Experimentally, GdScO3 (Pnma) has a Néel temperature of 2.6 K (by magnetisation and heat capacity, on a single crystal) and a Curie-Weiss temperature of -6 K (approximate, Curie-Weiss fit 1.2-80 K, magnetic susceptibility). At the r2SCAN meta-GGA level, GdScO3 (R-3) shows a Néel temperature TN of 4.3 K, a MFA critical temperature Tc of 7.2 K, a Curie–Weiss θ of -6.7 K, a magnon bandwidth W of 0.53 meV, a fastest spin-wave speed of 0.17 km s⁻¹ and a lowest spin-wave speed c_min of 0.13 km s⁻¹.